{"formula": "Ca4Ta2O9", "sg": "P-3c1", "xc": "r²SCAN, Reuss's bound at 300 K", "Reuss bulk modulus K_R at room temperature (r2SCAN) [GPa]": 121.1}
{"formula": "antipolar orthorhombic HfO₂", "xc": "r²SCAN, Reuss's bound at 300 K", "Reuss bulk modulus K_R at room temperature (r2SCAN) [GPa]": 233.9, "measured": "bulk modulus = 220 GPa (at room temperature, by x-ray diffraction under pressure)"}
{"formula": "Pd₆As", "sg": "P4/mmm, No. 123", "xc": "r²SCAN, Reuss's bound at 300 K", "Reuss bulk modulus K_R at room temperature (r2SCAN) [GPa]": 158.5}